Computed values

Formula	Symmetry	Theory	net magnetization [Bohr magnetons per atom]	expt.
HoAs2O4Cl	P4/mmm	LDA+U+SOC	0.48	-
Mn3AlC	Pnma	DFT-r2SCAN	1.62	Mn3AlC (Pm-3m): net moment 0.72 μB/atom (extrapolated to 0 K, from the saturation magnetisation, on an induction-melted alloy)
monoclinic Na3CuAsO7C	#11	r2SCAN+U	0.00	-
orthorhombic Sn2Rh5Y	#71	DFT-r2SCAN	0.10	-